Computed values

| crystal | space group | case | expt. | method | remark | result |
|---|---|---|---|---|---|---|
| LaNi2P2 | I4/mmm | +2% biaxial strain in the (001) plane | LaNi2P2 (I4/mmm): Sommerfeld coefficient 7.4 mJ/(mol K²) (at low temperatures, from the heat capacity, on a polycrystal) | PBEsol+DMFT | - | Sommerfeld constant 5.105 mJ/(mol K²) |
| ordered In0.5Ga0.5N | Pmc21 | - | - | DFT (r2SCAN) | - | mean atomic volume V_at (T = 300 K) 13.45 Å3/atom; ρ(300 K) 6.56 g/cc; B_static 165 GPa; bulk modulus B at 0 K 161 GPa; bulk modulus B at room temperature 160 GPa; C_p(300 K) 37.4 J/(mol K) |
| IrFeCaGe2 | I-4m2 | -0.75% biaxial strain in the (100) plane | - | PBEsol+DMFT | - | Sommerfeld constant 25.500 mJ/(mol K²) |
| Fe6TiGe4Si2 | P6/mmm | - | - | PBEsol+DMFT | - | Sommerfeld constant 160.9 mJ/(mol K²) |
| Zr4NS | I41md | - | - | DFT (r2SCAN) | - | E_hull 91 meV atom⁻¹; cohesive energy (E_coh) 6.31 eV per atom; DOS(E_F) 0.53 per eV per atom; Sommerfeld parameter γ from the bare DOS at E_F 7.50 mJ/(mol K²); ρ 6.12 g/cc |
| Ru2NdP2(100) | I4/mmm | 4.0 Å film | - | PBEsol+DMFT | not the ground state | Sommerfeld constant 10.950 mJ/(mol K²) |
| Zr5Mn | Cmmm | - | - | DFT (r2SCAN) | - | E_hull 114 meV atom⁻¹; cohesive energy (E_coh) 5.21 eV per atom; DOS(E_F) 0.60 per eV per atom; Sommerfeld parameter γ from the bare DOS at E_F 8.52 mJ/(mol K²); ρ 6.72 g/cc |
| ULi3N3 | Pm-3m | - | - | r2SCAN, harmonic, at constant volume | - | harmonic vibrational heat capacity at 298 K calculated with r2SCAN 136.5 J/(mol K) |
| Ga3Ni2Sr3 | C2/m | - | - | DFT (r2SCAN) | - | E_hull 47 meV atom⁻¹; cohesive energy (E_coh) 3.29 eV per atom; DOS(E_F) 0.47 per eV per atom; Sommerfeld parameter γ from the bare DOS at E_F 8.80 mJ/(mol K²); ρ 5.03 g/cc |
| GdSO4Cl | P21/c | - | - | DFT (r2SCAN) | - | 50 K vibrational entropy 14.0 J/(mol K); 100 K vibrational entropy 47.6 J/(mol K); 200 K vibrational entropy 106.4 J/(mol K); 298 K vibrational entropy 151.2 J/(mol K); 600 K vibrational entropy 249.2 J/(mol K); 1000 K vibrational entropy 331.1 J/(mol K) |
| PdTeI2 | P21/m | +0.75% shear strain between [100] and [010] | - | PBEsol+DMFT | - | Sommerfeld constant 0.632 mJ/(mol K²) |
| Al3Pt4MgCa2 | P-4m2 | - | - | DFT (r2SCAN) | - | E_hull 16 meV atom⁻¹; cohesive energy (E_coh) 4.98 eV per atom; DOS(E_F) 0.39 per eV per atom; Sommerfeld parameter γ from the bare DOS at E_F 9.2 mJ/(mol K²); ρ 8.51 g/cc; formation energy per atom including spin-orbit coupling -1.018 eV per atom |
| La4Pt2Ag5 | P2/m | - | - | DFT (r2SCAN) | - | E_hull 73 meV atom⁻¹; cohesive energy (E_coh) 4.34 eV per atom; DOS(E_F) 0.64 per eV per atom; Sommerfeld parameter γ from the bare DOS at E_F 16.5 mJ/(mol K²); ρ 8.93 g/cc; formation energy per atom including spin-orbit coupling -0.559 eV per atom |
| NaFe2HP2O8 | P-1 | - | - | r2SCAN+U | - | 50 K vibrational entropy 27 J/(mol K); 100 K vibrational entropy 80 J/(mol K); 200 K vibrational entropy 181 J/(mol K); 298 K vibrational entropy 262 J/(mol K); 600 K vibrational entropy 447 J/(mol K); 1000 K vibrational entropy 605 J/(mol K) |
| Sr3Pd3Zn | C2/m | - | - | DFT (r2SCAN) | - | E_hull 15 meV atom⁻¹; cohesive energy (E_coh) 3.33 eV per atom; DOS(E_F) 0.35 per eV per atom; Sommerfeld parameter γ from the bare DOS at E_F 5.81 mJ/(mol K²); ρ 6.07 g/cc |
| Ni20Hf3B6 | Fm-3m | - | - | DFT (r2SCAN) | - | C_V at 50 K 102 J/(mol K); C_V at 100 K 313 J/(mol K); C_V at 200 K 536 J/(mol K); C_V at 298 K 621 J/(mol K); C_V at 600 K 696 J/(mol K); C_V at 1000 K 713 J/(mol K) |
| CdAlAsSe | R3m | - | - | r2SCAN+rVV10 | - | C_V at 50 K 31.6 J/(mol K); C_V at 100 K 60.0 J/(mol K); C_V at 200 K 84.4 J/(mol K); C_V at 298 K 92.0 J/(mol K); C_V at 600 K 97.6 J/(mol K); C_V at 1000 K 99.2 J/(mol K) |
| YbAl3CmO7 | Cmm2 | - | - | DFT (r2SCAN) | - | E_hull 24 meV atom⁻¹; cohesive energy (E_coh) 6.39 eV per atom; DOS(E_F) 0.27 per eV per atom; Sommerfeld parameter γ from the bare DOS at E_F 0.76 ×10⁻⁴ k_B/K per atom; ρ 6.64 g/cc; total moment μ_tot 0.00 μB per formula unit |
| Mo2CaSrO8 | I-4m2 | - | - | DFT (r2SCAN) | - | C_V at 50 K 55 J/(mol K); C_V at 100 K 125 J/(mol K); C_V at 200 K 194 J/(mol K); C_V at 298 K 229 J/(mol K); C_V at 600 K 274 J/(mol K); C_V at 1000 K 289 J/(mol K) |
| AlAuZr2 | P4/mmm | - | - | DFT (r2SCAN) | - | E_hull 54 meV atom⁻¹; cohesive energy (E_coh) 5.13 eV per atom; DOS(E_F) 0.82 per eV per atom; Sommerfeld parameter γ from the bare DOS at E_F 7.76 mJ/(mol K²); ρ 8.75 g/cc; formation energy per atom including spin-orbit coupling -0.548 eV per atom |
| Na2Rb3As4 | C2/m | - | - | r2SCAN+rVV10 | - | E_hull 0.0 meV atom⁻¹; cohesive energy (E_coh) 2.46 eV per atom; DOS(E_F) 0.15 per eV per atom; Sommerfeld parameter γ from the bare DOS at E_F 3.15 mJ/(mol K²); ρ 3.54 g/cc |
| SnZn2Te4 | P-42m | - | - | r2SCAN+rVV10 | - | 50 K vibrational entropy 56.7 J/(mol K); 100 K vibrational entropy 133.0 J/(mol K); 200 K vibrational entropy 237.3 J/(mol K); 298 K vibrational entropy 303.8 J/(mol K); 600 K vibrational entropy 424.2 J/(mol K); 1000 K vibrational entropy 512.4 J/(mol K) |
| MnY2Te4 | Fd-3m | - | - | r2SCAN+rVV10 | - | 50 K vibrational entropy 53.2 J/(mol K); 100 K vibrational entropy 130.2 J/(mol K); 200 K vibrational entropy 236.6 J/(mol K); 298 K vibrational entropy 303.1 J/(mol K); 600 K vibrational entropy 422.8 J/(mol K); 1000 K vibrational entropy 511.7 J/(mol K) |
| Zr2N2S | P63/mmc | - | - | r2SCAN, harmonic | - | ω_upper/ω_lower of the lowest phonon gap (r2SCAN, 1 if none) 1.18; r2SCAN-calculated energy of zero-point motion 65.0 meV atom⁻¹; phonon entropy at 298 K calculated with r2SCAN 94.5 J/(mol K) |